Computed values

At the r²SCAN+rVV10 level, MgIn₂SnBr₆ (space group R3, no. 146) shows a formation energy of -1.0 eV/atom.
At the r²SCAN+U level, BiCu₂O₄ (space group Imma, no. 74) shows a formation energy of -0.8 eV/atom.
At the LDA level, CaS₃ (space group Aea2, no. 41) shows a formation energy of -1.2 eV/atom.
According to r²SCAN+rVV10, Ag2CdSiO4 (space group I-4) has a formation energy of -1.5 eV/atom.
At the HSE06 level, Cs16Pb4Hf3O12 (space group P-43n) shows a formation energy of -1.6 eV/atom.
At the PET-OMAD-S (machine-learned potential) level, Mg₄PdAl (space group I422, no. 97) shows a formation energy of -0.3 eV/atom.
At the MS2 level, LaPO4 (space group P21/c) shows a formation energy of -3.1 eV/atom. As measured, it has a formation enthalpy of -1994 kJ/mol (powder, 298 K, oxide melt solution calorimetry).
At the r2SCAN level, SrMgAg2 (space group R-3m) shows a formation energy of -0.2 eV/atom.
According to r2SCAN, cubic ScF₃ has a formation energy of -4.3 eV/atom. Experiment gives ScF3 (Pm-3m) a formation enthalpy of -1648 kJ/mol (298 K).
According to r²SCAN+U, Fe3OsO7 (space group P-1) has a formation energy of -1.5 eV/atom.
According to r2SCAN, Cu₄Ga₃Ge (space group R3, no. 146) has a formation energy of 0.1 eV/atom.
At the r2SCAN level, TiV₄C (space group I4/mmm, no. 139) shows a formation energy of -0.3 eV/atom.
At the r2SCAN level, Ba3Ca (space group Immm) shows a formation energy of 0.0 eV/atom.
At the BLYP level, B20 CoSi (space group P213) (remark: doubtful: it includes the strain energy of another functional's geometry) shows a formation energy of -0.2 eV/atom. When CoSi (P213) is measured, the formation enthalpy is -100 kJ/mol (298 K).
According to PBEsol, ScIr₂Ge (space group I4/mmm, no. 139) has a formation energy of -0.7 eV/atom.
At the r2SCAN level, ScNiPd₄Pt₈ (space group P1̄, no. 2) shows a formation energy of -0.3 eV/atom.
At the r²SCAN+D3 level, Mn₃O₄ (space group I4₁/amd, no. 141) (remark: D3 may have made this false) shows a formation energy of -2.1 eV/atom. In experiments on it, the formation enthalpy is -1387 kJ/mol (298 K).
According to r2SCAN, SrCaAu₄Sn₂ (space group R3̄m, no. 166) has a formation energy of -0.6 eV/atom.
According to r2SCAN, Engel's salt (KMgH₉C₂O₁₀) has a formation energy of -1.4 eV/atom.
At the r²SCANh level, Al3BC (space group P63/mmc) shows a formation energy of -0.2 eV/atom.
According to BEEF-vdW, Pb3Ge4S3Se4 (space group R3m) has a formation energy of -0.4 eV/atom.
At the r2SCAN level, CeCoIn₅ (space group P4/mmm, no. 123) shows a formation energy of -0.3 eV/atom.
At the r2SCAN level, Ba₅Hg₂C (space group I4/mmm, no. 139) shows a formation energy of -0.1 eV/atom.
According to PBEsol, TiRhCu2 (space group I4/mmm) has a formation energy of -0.4 eV/atom.
According to MACE-MPA-0+D3(BJ) (machine-learned potential), YLuH₂ClI₃ (space group P3m1, no. 156) (1/1 superlattice) has a formation energy of -1.6 eV/atom.
At the r2SCAN level, Sc₄AsTe₂Se (space group I4/mmm, no. 139) shows a formation energy of -1.5 eV/atom.
According to r2SCAN, Sc(SO4)Cl (space group P4/nmm) has a formation energy of -2.3 eV/atom.
According to PBEsol, CaCu₄P₂ (space group R3̄m, no. 166) has a formation energy of -0.5 eV/atom.
At the r²SCAN+rVV10 level, Na₂UO₄ (space group P2/m, no. 10) shows a formation energy of -2.8 eV/atom. Measurements on Na2UO4 (α, Pbam) find a formation enthalpy of -1897.3 kJ/mol (298.15 K, solution calorimetry).
At the r2SCAN level, ScRu₂Si₂ (space group I4/mmm, no. 139) shows a formation energy of -0.8 eV/atom.
According to r2SCAN, Ba₂BeO₃ (space group Cmce, no. 64) has a formation energy of -2.8 eV/atom.
At the r2SCAN level, Ca₃Pt₂P₄ (space group C2/m, no. 12) shows a formation energy of -1.2 eV/atom.